{"formula": "tetragonal BaSrCeFeO6", "sg": "#119", "xc": "r2SCAN", "current spin polarization P (maximized over direction) [%]": 0.0, "maximum altermagnetic spin splitting [eV]": 0.00, "mean altermagnetic band splitting [eV]": 0.000}
{"formula": "rhombohedral Mg2AuGa3", "sg": "#166", "xc": "r2SCAN", "calculated band-gap energy [eV]": 0.00}
{"formula": "cubic Nd3LuN3", "sg": "#221", "xc": "a learned potential, at 300 K with vibrations, on a structure that the potential relaxed and DFT didn't", "MLIP atomic volume at 300 K with phonon contributions [Å³ per atom]": 17.79}
{"formula": "rhombohedral Li2AlB2", "sg": "#166", "xc": "PBE", "ΔHf [eV atom⁻¹]": -0.11}
{"formula": "rhombohedral cesium germanium trichloride", "xc": "rev-vdW-DF2", "magnetization M [μB/atom]": 0.00}
{"formula": "cubic Na3FeF6 (sodium hexafluoroferrate(III))", "sg": "#225", "xc": "r2SCAN+U", "calculated minimum direct band gap [eV]": 3.99}
{"formula": "orthorhombic Nd3HO4", "sg": "#51", "xc": "r2SCAN", "theoretical density [g/cm3]": 7.09, "energy relative to competing phases [meV per atom]": 55}
{"formula": "tetragonal ordered Ta0.5Nb0.5C", "sg": "#123", "xc": "LDA", "N(E) within ~0.2 eV of EF [states/eV per atom]": 0.337, "avg. Fermi velocity vF [10⁵ m/s]": 8.606}
{"formula": "crystal of BAs with beryllium doping of 10^18.5 per cm³, thermally annealed at 575 °C following 900 °C growth at anion share 0 under hydrogen at 10^−3 bar", "xc": "VASP (PBEsol)", "remark": "an upper limit", "log10 of the number of compensating elementary charges per cm³": 12}
{"formula": "triclinic C4H2S4", "sg": "#1", "xc": "HSE06", "calculated minimum direct band gap [eV]": 0.90}
{"formula": "trigonal RuIr", "sg": "#164", "xc": "PBE", "remark": "doubtful: it includes the strain energy of another functional's geometry", "ΔHf [eV atom⁻¹]": -0.01}
{"formula": "tetragonal Li2CdI4", "sg": "#121", "xc": "HSE06", "calculated minimum direct band gap [eV]": 3.95}
{"formula": "orthorhombic ordered NaMg0.5Cd0.5P", "sg": "#72", "xc": "r2SCAN+rVV10", "magnetization M [μB/atom]": 0.00}
{"formula": "hexagonal NbMo3Be3", "sg": "#187", "xc": "r2SCAN+rVV10", "theoretical density [g/cm3]": 7.46, "energy relative to competing phases [meV per atom]": 225, "cohesive energy per atom [eV atom⁻¹]": 5.24, "total density of states (TDOS) at EF [per eV per atom]": 0.65}
{"formula": "hexagonal CaNi3B2", "sg": "#181", "xc": "r2SCAN", "theoretical density [g/cm3]": 6.13, "cohesive energy per atom [eV atom⁻¹]": 5.10, "total density of states (TDOS) at EF [per eV per atom]": 0.30}
{"formula": "CsCl-type ruthenium monosilicide", "xc": "PBEsol", "resistivity ρ at 300 K [uOhm cm]": 4.5}
{"formula": "Rb2TlLuF6", "sg": "P21", "xc": "HSE06", "calculated minimum direct band gap [eV]": 5.37, "theoretical density [g/cm3]": 5.36}
{"formula": "trigonal NiIn2S4 (nickel indium sulfide)", "sg": "#164", "xc": "r2SCAN+rVV10", "mean atomic volume [Å³ per atom]": 22.3}
{"formula": "rhombohedral Li3ScTe3", "sg": "#148", "xc": "a learned potential, quasi-harmonic to first order, on a structure that the potential relaxed and DFT didn't", "orientationally averaged coefficient of linear thermal expansion α at 300 K from a machine-learned interatomic potential [ppm/°C]": 17.9, "mean Grüneisen constant at 300 K using a machine-learned force field": 1.20, "thermal pressure coefficient αK_T at 300 K (MLIP) [MPa/K]": 1.79, "lattice thermal expansion coefficient (1/a)(da/dT) at 300 K with an ML potential [ppm/°C]": 18.5, "linear thermal expansion coefficient along the b axis at 300 K from a machine-learned potential [ppm/°C]": 18.5, "linear thermal expansion coefficient αc at 300 K calculated with a machine learning interatomic potential [ppm/°C]": 16.8}
{"formula": "hexagonal LiMnBO3 (lithium manganese borate)", "sg": "#174", "xc": "r2SCAN", "theoretical density [g/cm3]": 3.33, "energy relative to competing phases [meV per atom]": -7, "cohesive energy per atom [eV atom⁻¹]": 5.60}
{"formula": "Ru Σ7(21-30) grain boundary with B and P solutes", "xc": "Our DFT code (PBE)", "specific grain-boundary energy [J/m^2]": -0.458, "embrittlement energy [eV per solute]": 0.444, "excess volume per GB area ΔV/A [Å]": 0.736}
{"formula": "InN (indium(III) nitride)", "case": "pressurized to 3 GPa", "xc": "PET-OMAD-S (machine-learned potential)", "single-crystal elastic constant C44 [GPa]": 42.84, "isotropic Poisson ratio (VRH)": 0.351, "polycrystalline longitudinal elastic wave velocity vl [km s⁻¹]": 5.466, "transverse elastic wave velocity in the polycrystal [km s⁻¹]": 2.618, "Debye temperature (elastic) [K]": 353.9, "measured": "InN (P63mc): C44 = 55 GPa (film, grazing-incidence inelastic x-ray scattering); InN (wurtzite, P63mc) at ambient pressure: Debye temperature = 660 K (calorimetric, calorimetry)"}
{"formula": "alpha-chromium metal", "case": "pressurized to 6 GPa", "xc": "PBEsol", "single-crystal elastic constant C44 [GPa]": 107.9, "isotropic Poisson ratio (VRH)": 0.308, "polycrystalline longitudinal elastic wave velocity vl [km s⁻¹]": 7.883, "transverse elastic wave velocity in the polycrystal [km s⁻¹]": 4.154, "Debye temperature (elastic) [K]": 623.8, "measured": "Cr (Im-3m) at ambient pressure: C44 = 100.8 GPa (single crystal, 300 K), Poisson's ratio = 0.21 (polycrystal, 295 K), longitudinal speed of sound = 6.5 km/s (298 K), transverse speed of sound = 4.03 km/s (polycrystal, 293 K), Debye temperature = 630 K (low-temperature value)"}
{"formula": "orthorhombic K2NaOsO6", "sg": "#42", "xc": "r2SCAN", "theoretical density [g/cm3]": 4.43, "energy relative to competing phases [meV per atom]": 38, "cohesive energy per atom [eV atom⁻¹]": 4.22}
{"formula": "tetragonal Pd3CuH2", "sg": "#115", "xc": "r2SCAN", "magnetization M [μB/atom]": 0.00}
{"formula": "monoclinic BiSbPoS2", "sg": "#14", "xc": "r2SCAN+rVV10", "theoretical density [g/cm3]": 6.85, "cohesive energy per atom [eV atom⁻¹]": 3.03}
{"formula": "orthorhombic zinc germanium nitride", "sg": "#33", "xc": "r2SCAN with independent particles and HSE06's gap, at long wavelengths", "long-wavelength birefringence in the independent-particle approximation": 0.020, "n(0) (IPA)": 2.24, "measured": "ZnGeN2 (Pna21): refractive index = 2.46 (film, at 632.8 nm, along c, ellipsometry)"}
{"formula": "hexagonal RbCdAs", "sg": "#187", "xc": "HSEsol", "calculated band-gap energy [eV]": 0.32}
{"formula": "wurtzite ZnO", "sg": "P63mc", "case": "+1.2% biaxial strain in the (0001) plane", "xc": "GW (G0W0@PBE)", "calculated minimum vertical band gap [eV]": 1.958, "measured": "unstrained ZnO (P63mc): band gap = 3.2 eV (300 K)"}
{"formula": "trigonal YFe2O6", "sg": "#162", "xc": "r2SCAN+U", "theoretical density [g/cm3]": 4.82, "energy relative to competing phases [meV per atom]": 134}
{"formula": "InGa3N4", "sg": "I-42m", "xc": "r2SCAN", "mh* (harmonic average over directions) [mₑ]": 0.312}
{"formula": "B1 titanium monocarbide", "case": "under biaxial strain of +0.8% in the (110) plane", "xc": "GFN1-xTB (tight binding)", "frequency of the lowest Γ-point optical mode (negative values denote imaginary frequencies) [cm^-1]": 356.0}